Simulation summary

crystal; symmetry; system; theory; volume [Å³ per atom]; observed
NiLuSi3; Cmmm; -; MS2; 15.5; -
Sc5Bi4S; I4/mmm; -; SevenNet-0 (machine-learned potential); 25.8; -
MgCaSr2Cl8; Cmmm; (100) biaxial strain, ε = -1%; DFT-HSE06; 28.9; -
SiC; I2_12_12_1; -; non-SCC DFTB (tight binding); 12.1; SiC (R3m): volume 10.35 Å³/atom (diffraction)
BiK2RbSe3; P2_13; -; r2SCAN+rVV10; 33.9; -
Ag3RbBr6; Cmmm; -; DFT-PBEsol; 29.6; -
V2AmO5; Pmmn; -; r2SCAN+U; 13.0; -
TeSe3O; P1; -; r2SCAN+rVV10; 25.6; -